compound & space group & system & theory & calculated energy gap [eV] & expt. \\
\hline
Li$_2$SiO$_3$ & Cmc2$_1$ & structure from r2SCAN relaxation & HSE06 & 7.2 & - \\
YZnGa$_5$ & P4/mmm & - & r2SCAN & 0.0 & - \\
Mg$_2$Bi$_2$S$_4$IBr & Cm & - & r2SCAN & 2.4 & - \\
ZrNiSn & P6$_3$mc & - & HSE06 & 0.0 & ZrNiSn (half-Heusler, F-43m): band gap = 0.5 eV (single crystal, angle-resolved photoemission spectroscopy) \\
Cu$_2$In & R3m & lattice parameters set to Ag$_2$In values & HSE06 & 0.0 & - \\
YSbSe$_4$ & Pmn2$_1$ & - & HSE06+D3 & 1.4 & - \\
Ba$_3$MgNp$_2$O$_9$ & P-3m1 & - & HSE06 & 2.6 & - \\
Ba4OF6 & P42/nmc & - & HSE06 & 5.0 & - \\
Rb$_4$OSe & Fddd & - & r²SCAN+rVV10 & 1.5 & - \\
ScPdAs & Pnma & - & r2SCAN & 0.0 & - \\
RuCo$_6$Ag$_3$ & P3m1 & - & TM & 0.0 & - \\
Sn$_5$V$_6$O$_{24}$ & R3 & - & HSE06 & 3.9 & - \\
Mg2AuGaSe4 & I-42m & at 4 GPa & PBEsol & 1.0 & - \\
YCoC2 & P41 & - & HSE06 & 0.9 & - \\
Pt2Ga2O7 & Fd-3m & - & HSE06 & 4.4 & - \\
ordered Mg$_{0.8}$Cd$_{0.2}$Se & P3m1 & - & HSE06 & 2.6 & - \\
BaHg2Bi & Pnma & - & r2SCAN & 0.0 & - \\
Sn$_3$(AsO$_4$)F$_3$ & R3 & - & r2SCAN & 4.0 & - \\
LiGaS2 & I-42d & - & B1WC & 4.1 & LiGaS2 (Pna21): band gap = 4.15 eV \\
Mg$_3$ZnHf$_4$N$_8$ & C2 & - & r2SCAN & 2.8 & - \\
CsAgO$_2$ & C2/c & - & HSE06 & 2.8 & - \\
Cu2InGaS4 & I-42m & - & PBE0 & 2.1 & - \\
GaAlB$_2$P$_4$(010) surface & Cm & 7.0 Å thin film & HSE06 & 1.4 & - \\
Pd$_7$Cd & Fm-3m & ε_[110] = +2.4%, uniaxial & HSE06 & 0.0 & - \\
ordered CrBr$_{0.5}$Cl$_{1.5}$ & Pm & - & HSE06 & 3.1 & - \\
Ba3ZnN2O & P4/mmm & - & evGW0@r²SCAN & 1.2 & - \\
Sc$_4$Sb$_3$Se & Pmm2 & - & HSE06 & 0.0 & - \\
BaSrSbCl & R3m & - & PBEsol & 0.8 & - \\
LaFeSi2 & Cmcm & - & r2SCAN & 0.0 & - \\
Hf3ZrBi2P2 & P3m1 & - & SCAN+rVV10 & 0.0 & - \\
NaLi$_2$Np$_3$Se$_6$ & C2/m & - & HSE06 & 1.3 & - \\
PuNiC2 & Amm2 & - & HSE03 & 0.0 & - \\